DFT results

r2SCAN predicts that UMn2Ge2 (space group I4/mmm) (+3.6% biaxial strain in the (001) plane) (remark: doubtful) has a volume of 20 Å³ per atom. Experiment gives unstrained UMn2Ge2 (I4/mmm) a volume of 17.12 Å³/atom (diffraction).

MS1 predicts that AgAl4 (space group P-6m2) has a volume of 17 Å³ per atom.

PET-MAD-S 1.6+D3(BJ) (machine-learned potential) gives SrYSe2F (space group P4/nmm) a volume of 24 Å³ per atom.

SOGGA11 gives Ba3PtO4 (space group I4/mmm) a volume of 19 Å³ per atom.

r2SCAN predicts that Ag4Al5 (space group P-1) has a volume of 16 Å³ per atom.

r2SCAN gives Y3Ga2Si3 (space group Cmcm) a volume of 20 Å³ per atom.